Calculated properties

rutile HfO₂
functional: r2SCAN
average volume per atom: 12.4 A^3/atom
measured: HfO2 (P21/c): volume 11.53 Å³/atom (diffraction)

CaPtSn2 [Cmcm]
functional: r2SCAN
Pt 5d orbital occupancy per atom: 9.1
barycentre of the filled part of the Pt 5d band referenced to the Fermi energy: -3.84 eV
Sn 5s orbital occupancy per atom: 1.6
barycentre of the filled part of the Sn 5s band referenced to the Fermi energy: -7.65 eV
Sn 5p orbital occupancy per atom: 3.0
barycentre of the filled part of the Sn 5p band referenced to the Fermi energy: -3.39 eV

triclinic Ca₅Mo₂N₇ [#2], hole transport
functional: r2SCAN+SOC
remark: The undoped crystal's own electrons and holes change the coefficient by 10 μV/K or more up to 10¹⁸ per cm³ at 900 K, and the second set's often at heavier doping and lower temperature too. Those values hang on the gap, and on giving electrons and holes the same relaxation time. r2SCAN usually makes a gap too narrow. HSE06 gives these bands a gap of 2.20 eV; The holes are so heavy that they may hop rather than move in bands, which the calculation assumes
Seebeck coefficient S at T = 300 K and doping concentration 1e+18 cm⁻³: 675 uV/K
Seebeck coefficient S at T = 300 K and doping concentration 1e+19 cm⁻³: 477 uV/K
Seebeck coefficient S at T = 300 K and doping concentration 1e+20 cm⁻³: 278 uV/K
Seebeck coefficient S at T = 300 K and doping concentration 1e+21 cm⁻³: 75 uV/K

orthorhombic Sr₂SnN₂ [#64]
functional: r2SCAN
mean Bader charge on strontium atoms: 1.45 e
mean Bader charge on tin atoms: 0.59 e
mean Bader charge on nitrogen atoms: -1.74 e

δ′-SrSiO3 [P21/c], interstitial O
functional: r2SCAN with HSE06 band edges
remark: further charges may be stable
zero-phonon energy for electron capture at a centre of charge -1: 3.36 eV
E_rel (e⁻ capture at q = -1): 2.42 eV

tetragonal Rh₂VSn [#139], neutral vanadium vacancy defect, V-rich limit
functional: r2SCAN
E_f (unrelaxed): 1.83 eV

orthorhombic C₄H₇N₂O₃PZn [#19]
functional: r2SCAN+rVV10
me* along a: 3.9 m₀
electron mass parallel to the b-axis: 5.1 m₀
electron effective mass along c: 7.8 m₀

quartz (SiO₂) [#154], arsenic replacing silicon paired with nitrogen replacing oxygen
functional: HSE06
trap level Et − Ev (+/0): 1.58 eV
trap depth Ec − Et (+/0): 6.20 eV

tetragonal Li₂CdI₄ [#111]
functional: PBEsol
calculated minimum direct band gap: 2.469 eV

orthorhombic CuZnAuO₄ [#74]
functional: HSE06
calculated Eg (direct): 1.91 eV
calculated E_gap with SO coupling: 1.34 eV
calculated lowest direct bandgap including spin-orbit interaction: 1.85 eV

ZrNiSn half-Heusler
functional: r2SCAN+SOC
valence-band split-off energy: 0.021 eV
valence-band spin splitting Δv: 0.00 meV
SOC-induced conduction-band spin splitting: 0.00 meV
conduction-band spin-splitting constant α: 0.16 eV Å

TiIr₃(110) (Pm3̄m) on a copper gallium diselenide (110) (I4̄2d) substrate
functional: r2SCAN+rVV10 with HSE06 band edges
remark: this method failed a lab check: a barrier's change between two metals on one substrate
electron barrier height: 0.508 eV
hole barrier height: 0.856 eV

orthorhombic Fe₂NbSb [#31]
functional: r2SCAN+rVV10
formation energy per atom: 0.05 eV/atom

rhombohedral Mg₄SnSe₂Te₃ [#160], +1% (0001) biaxial strain
functional: r2SCAN
lowest Γ-point phonon frequency excluding acoustic modes (imaginary reported as negative): 44.92 cm⁻¹

tetragonal SrLa₄ON₄ [#87]
functional: r2SCAN
Vzz(N): 0.50 ×10²¹ V/m²
EFG asymmetry parameter η at the N site: 0.02
unsigned quadrupole coupling constant (QCC) of N: 0.246 MHz
highest nuclear quadrupole resonance frequency of nitrogen: 0.186 MHz

film of Nb₃B₄(001) (Immm) on ruthenium monosilicide (110) (P2₁3)
functional: r2SCAN+rVV10
minimum interfacial distance: 2.31 angstrom
interface dipole Δ: -1.20 eV

Li3LaY2Te6 [C2/m]
functional: r2SCAN+rVV10 shifted to the HSE06 gap
calculated absorption edge offset above Eg: 1.12 eV
absorption threshold for vertical transitions at α = 10 μm⁻¹: 2.83 eV
direct optical absorption coefficient α at λ = 589 nm: 0.00 per μm
limiting efficiency of a 0.5-micrometre-thick solar cell based on the direct absorption spectrum: 5.8 %

La2Pt4AuGa3 [P-4m2]
functional: r2SCAN
intraband plasma frequency: 3.99 eV
rms band velocity at the Fermi level: 6.00 ×10⁵ m/s
ρ·λ: 19.4 ×10⁻¹⁶ Ω m²
plasma frequency along the direction where it is lowest: 3.56 eV
plasma frequency along the direction where it is highest: 4.18 eV
electrical resistivity times electron mean free path (ρ·λ) for transport along the best axis: 17.3 ×10⁻¹⁶ Ω m²

orthorhombic CsYCdSe₃ [#63], self-trapped hole (STH)
functional: r2SCAN+rVV10
self-trapping energy: 0.10 eV
height of the level above the top of the valence band: 0.99 eV
strain energy of the distorted lattice: 0.89 eV

orthorhombic Au₂Cu₂SnBi [#65]
functional: PET-OMat-S (machine-learned potential)
formation energy per atom: -0.05 eV/atom

monoclinic Sb₂S₃ [#11]
functional: r2SCAN+rVV10
layer thickness between outermost atomic planes: 2.95 angstrom
stacking period per layer in the parent crystal: 5.54 angstrom
d_min (interlayer, atom to atom): 3.21 angstrom

ZnNpF6 [Fm-3m]
functional: r2SCAN shifted to the HSE06 gap
absorption threshold for vertical transitions at α = 10 μm⁻¹: 6.89 eV
direct optical absorption coefficient α at λ = 589 nm: 0.00 per μm
limiting efficiency of a 0.5-micrometre-thick solar cell based on the direct absorption spectrum: 0.0 %

orthorhombic Sr₂ScGaO₅, conduction-band electrons
functional: HSE06+SOC
(S²σ/τ)_max at T = 300 K: 2.8 ×10¹⁰ W/(m K² s)
(S²σ/τ)_max at T = 600 K: 7.6 ×10¹⁰ W/(m K² s)
(S²σ/τ)_max at T = 900 K: 13 ×10¹⁰ W/(m K² s)

Ga2VO4 [P4122]
functional: r2SCAN+U+rVV10
highest magnetic moment on any atom: 2.15 Bohr magnetons
magnetization: 0.00 T
energetic preference for ferromagnetism over the lowest-lying alternative ordering: -183 meV per magnetic atom

monoclinic InAsTe₃ [#11], at T = 300 K
functional: r2SCAN+rVV10
phonon frequency at which cumulative κ_lat reaches 50% of the total: 26 cm⁻¹
phonon frequency at which cumulative κ_lat reaches 90% of the total: 79 cm⁻¹

SnTe2 [I-42d]
functional: r2SCAN+rVV10
bulk modulus B: 18 GPa

orthorhombic Mg₃InSn₂ [#65]
functional: r2SCAN
lightness (L*): 91
redness (a*): -3
CIELAB b*: 3
C*ab: 4

Rb2LiAsF6 [Fm-3m], -2.4% uniaxial strain along [001]
functional: HSE06+BSE
ground-state direct-exciton binding energy: 1.573 eV
EX (lowest bright state): 4.697 eV
real part of the complex refractive index at 589 nm with excitonic effects: 1.685

rhombohedral CaGa₂Sb₂O₇ [#155]
functional: ensemble Monte Carlo (on r2SCAN's valleys corrected by HSE06)
remark: with couplings borrowed from higher states, still rising where the simulation ends
peak electron drift velocity: 0.58 10⁷ cm/s

Cs2HfO3 [Cmcm]
functional: r2SCAN
nearest-neighbour Hf–O distance: 1.91 angstrom
nearest-neighbour Cs–O distance: 3.07 angstrom

rhombohedral KAgCl₃ [#167], input structure in space group R3c
functional: r2SCAN
remark: doubtful: two programs disagree under PBEsol
R at 589 nm: 23.24 %

AlSbO4 [Cmmm]
functional: evGW0 from r2SCAN
lowest direct quasiparticle bandgap at the evGW₀ level: 5.02 eV